| Formula | Symmetry | System | Functional | Remark | Result | expt. |
|---|---|---|---|---|---|---|
| orthorhombic NiIr2Sc3 | Cmmm | - | r2SCAN+rVV10 | - | computed Eg 0.00 eV | - |
| triclinic KC6O3NH2Cl2 | P-1 | - | r2SCAN+rVV10 | - | stiffness matrix element C24 -3.1 GPa; stiffness matrix element C25 -1.1 GPa; stiffness matrix element C26 6.2 GPa; stiffness matrix element C34 -6.3 GPa; stiffness matrix element C35 -1.3 GPa; stiffness matrix element C36 3.2 GPa | - |
| BaAg4Sn | F-43m | - | r2SCAN | - | 400–700 nm absorption cross section per volume of a sphere in water in the small-particle limit 15 μm²/μm³; 700–1350 nm absorption cross section per volume of a sphere in water in the small-particle limit 3.1 μm²/μm³ | - |
| monoclinic Pb5Te3SSe | Cm | - | r2SCAN | - | lowest zone-centre optic mode frequency (negative when imaginary) 24.50 cm-1 | - |
| tetragonal Fr2AsCl5 | I4mm | - | r2SCAN+SOC | - | hole-band spin splitting 0.00 meV; spin splitting ΔCB 1 meV | - |
| tetragonal Au2Y | I4/mmm | - | BEEF-vdW | - | atomic volume 21.8 Å³/atom | - |
| rhombohedral InCe3Tl4Se8 | R-3m | - | r2SCAN+rVV10 | - | N_6s(EF) of Tl in states/(eV·Tl atom) 0.002; N_6p(EF) of Tl in states/(eV·Tl atom) 0.009; N_5d(EF) of Ce in states/(eV·Ce atom) 0.021; N_4f(EF) of Ce in states/(eV·Ce atom) 1.67; N_5s(EF) of In in states/(eV·In atom) 0.067; N_5p(EF) of In in states/(eV·In atom) 0.004 | - |
| NaTa0.25Sb0.75O3–YGaO3 heterointerface on a (001) SrTiO3 substrate | - | - | a dielectric-dependent hybrid+SOC | - | VBO (first layer − the second layer) -0.693 eV; computed Eg(first layer) 4.321 eV; computed Eg(second layer) 5.972 eV | - |
| Na2Cu(C5O5)2·6H2O | P-1 | - | r2SCAN+rVV10 shifted to the HSE06 gap | - | n(0) 1.85; electronic contribution to the dielectric constant 3.42; index of refraction n for 589 nm light 1.98; Δn (long-wavelength limit) 0.580; birefringence Δn at 589 nm 0.742; νd 7.0 | - |
| tetragonal Sn4PtRh | P4/mmm | - | r2SCAN | - | reflectance at 450 nm 56 %; reflectance at 550 nm 55 %; reflectance at 633 nm 51 %; reflectance at 650 nm 51 % | - |
| hexagonal boron nitride | - | N-on-B antisite (NB) | HSE06 | further charges may be stable | ZPL (e⁻ capture at q = +1) 3.61 eV; Franck–Condon relaxation energy on electron trapping by the +1 charge state 0.83 eV; ⟨ħω⟩ (e⁻ capture, initial q = +1) 96 meV; lower bound on the Huang–Rhys factor S for electron capture in charge state +1 8.6; classical electron capture barrier ΔEb (initial charge +1) 2.35 eV; peak photon energy emitted if electron capture by the +1 charge state is radiative 2.78 eV | - |
| tetragonal RuY2Si2 | P4/mbm | - | r2SCAN | - | average net Bader charge per Y atom 1.58 e; average net Bader charge per Ru atom -1.01 e; average net Bader charge per Si atom -1.08 e | - |
| Hf3Rh4Al8 | Fm-3m | - | r2SCAN | - | atomic volume 15.6 Å³/atom | - |
| trigonal SnCr2Tl2S6 | P-31m | - | r2SCAN | - | magnetization M 0.00 μ_B/atom | - |
| AcF2I | P-3m1 | -2.4% uniaxial strain along [1-100] | rVV10 | - | lowest zone-centre optic mode frequency (negative when imaginary) 34.00 cm-1 | - |
| CaBiO3 | R3 | - | r2SCAN | - | static dielectric constant κ 20.6 | - |
| trigonal BiPbAgF6 | P-31c | - | r2SCAN | - | formation energy from the elements -2.19 eV atom⁻¹ | - |
| Ca2PtCu3Al4 | P-4m2 | - | r2SCAN | - | computed Eg 0.00 eV | - |
| tetragonal ZnMoNbTi | P4mm | - | r2SCAN | - | Vzz at the Zn nucleus -2.87 ×10²¹ V/m²; EFG asymmetry parameter η at the Zn site 0.00; Zn NQCC (absolute value) 8.46 MHz; frequency of the uppermost Zn NQR line 2.54 MHz | - |
| tetragonal PdZrMg2 | P4/mmm | - | PBEsol | - | atomic volume 18.6 Å³/atom | - |
| amorphous Hf-Ti-La-Si-O (cation ratio Hf:Ti:La:Si = 42:35:18:5) | - | - | r2SCAN+rVV10 | a learned potential made the glass | average Born effective charge of Hf 5.07 e; average Born effective charge of La 4.43 e; average Born effective charge of O -2.48 e; average Born effective charge of Si 3.52 e; average Born effective charge of Ti 4.64 e | - |
| Ag2SiSe3 | Cc | - | r2SCAN+rVV10 and r2SCAN | - | αe 0.472; electron-polaron binding energy Eb 9.2 meV; m*_pol (electron) 0.24 m₀; mean energy of the longitudinal polar phonons 19 meV | - |
| orthorhombic SnAg2BaS4 | I222 | - | HSEsol | - | lattice parameter along the a axis 6.787 Å; cell length b 7.114 Å; cell length c 8.088 Å | a = 6.854, b = 7.127, c = 8.117 Å (diffraction, on the paper's own axes) |
| amorphous Se-S-As-Si (27.7 at.% S, 24 at.% As and 11.5 at.% Si, balance Se) | - | - | a learned potential | - | density ρ 3.270 g/cm3; number density of atoms 33.30 atoms/nm³; mean coordination number (MCN) 2.474 | - |